First-principles data

Q: What does DFT (r2SCAN) give for Ta2Mo4C3 (tantalum molybdenum carbide) [C2/m, no. 12] (-1.6% biaxial strain in the (001) plane)?
A: The volume is 12.7 Å³ per atom.

Q: What does DFT (PBEsol) give for ordered Mg0.8Zn0.2O [I4/m, no. 87] (+1% biaxial strain in the (100) plane)?
A: The volume is 9.5 Å³ per atom.

Q: What does r2SCAN+U give for tokyoite (Ba2MnV2O8(OH))?
A: The volume is 13.7 Å³ per atom.
Measurements on it find a volume of 13.60 Å³/atom (293 K, diffraction).

Task: estimate the DFT (r2SCAN) result for Cs2KMoBr4Cl2 [I4/mmm, no. 139].
Answer: volume 35.4 Å³ per atom

Task: estimate the r2SCAN+rVV10 result for a statistically disordered mixed crystal of Ru0.75Bi1.25Te3 [R-3m, no. 166].
Answer: volume 29.9 Å³ per atom

Task: estimate the WC result for MgZnSe2 [P-4m2] (+0.75% biaxial strain in the (001) plane).
Answer: volume 25.1 Å³ per atom

Q: What does DFT (r2SCAN) give for Sc6Mg5Ag intermetallic [Cmmm, no. 65]?
A: The volume is 22.6 Å³ per atom.

Task: estimate the r2SCAN+rVV10 result for L10 CrPt.
Answer: volume 14.1 Å³ per atom

Q: What does rVV10 give for HfZr2S3Se3 [R3]?
A: The volume is 24.4 Å³ per atom.

Q: What does DFT (PBEsol) give for Hf4N2AsS [P-6m2, no. 187]?
A: The volume is 14.5 Å³ per atom.

Task: estimate the hybrid DFT (HSE06) result for SrSn2Se4 (strontium tin selenide) [Fdd2, no. 43] (remark: it relaxed far from the starting structure).
Answer: volume 31.5 Å³ per atom
In experiments on SrSn2Se4 (Fdd2), the volume is 28.99 Å³/atom (293 K, diffraction).

Task: estimate the PET-OMAD-S (machine-learned potential) result for HfCrN [P4/nmm].
Answer: volume 11.6 Å³ per atom

Task: estimate the DFT (PBEsol) result for Mg3LuAl2N3O3 [C2/m].
Answer: volume 9.8 Å³ per atom

Q: What does r2SCAN+U give for BiNiAtO6 [P-31c, no. 163]?
A: The volume is 13.5 Å³ per atom.

Task: estimate the DFT (r2SCAN) result for Ca2NpTaN5 [Cmc21].
Answer: volume 14.5 Å³ per atom

Q: What does r2SCAN+U give for K2MnF4 [I4/mmm]?
A: The volume is 16.4 Å³ per atom.

Q: What does PET-OMat-S (machine-learned potential) give for PtIr5Al6 intermetallic [Cmmm, no. 65]?
A: The volume is 13.9 Å³ per atom.

Task: estimate the vdW-DF2 result for BaFeSi4O10 [P4/ncc].
Answer: volume 15.1 Å³ per atom
In the lab, it shows a volume of 14.19 Å³/atom (diffraction).

Task: estimate the DFT (r2SCAN) result for Ac2SeSF2 [P-3m1, no. 164].
Answer: volume 22.4 Å³ per atom

Task: estimate the DFT (r2SCAN) result for CsRb2Ir3Te6 (cesium rubidium iridium telluride) [Cm, no. 8].
Answer: volume 30.1 Å³ per atom

Task: estimate the r2SCAN+U result for RbGaUBr6 [P-31c].
Answer: volume 41.0 Å³ per atom

Q: What does PBEsol+D3(BJ) give for GaS [P63/mmc]?
A: The volume is 17.0 Å³ per atom.

Q: What does DFT (r2SCAN) give for Hf3CdC2 (hafnium cadmium carbide) [P63/mmc, no. 194]?
A: The volume is 15.9 Å³ per atom.

Q: What does DFT (r2SCAN) give for BaIrGa6 intermetallic [P4/mmm, no. 123]?
A: The volume is 20.0 Å³ per atom.

Task: estimate the r2SCAN+rVV10 result for NiAuO2(NO3) [P-1, no. 2].
Answer: volume 13.3 Å³ per atom

Q: What does MS0 give for AlB2P2Sb [P3m1, no. 156]?
A: The volume is 16.8 Å³ per atom.

Q: What does r2SCAN+rVV10 give for BiScS2 (bismuth scandium sulfide) [C2/c, no. 15]?
A: The volume is 24.4 Å³ per atom.

Q: What does DFT (r2SCAN) give for In6P3NSb2 [P3m1, no. 156]?
A: The volume is 26.8 Å³ per atom.

Task: estimate the MACE-MPA-0 (machine-learned potential) result for LaGaN2 (lanthanum gallium nitride) [P3121, no. 152].
Answer: volume 15.4 Å³ per atom

Q: What does PET-OMat-S (machine-learned potential) give for SnSi6C3Ge4 [Cm] (+0.75% uniaxial strain along [100])?
A: The volume is 16.8 Å³ per atom.

Q: What does hybrid DFT (HSE06) give for Cd5Hg2Se7 [R3m]?
A: The volume is 29.2 Å³ per atom.

Q: What does DFT (r2SCAN) give for Ca2RhIn3 [P63/mmc]?
A: The volume is 23.3 Å³ per atom.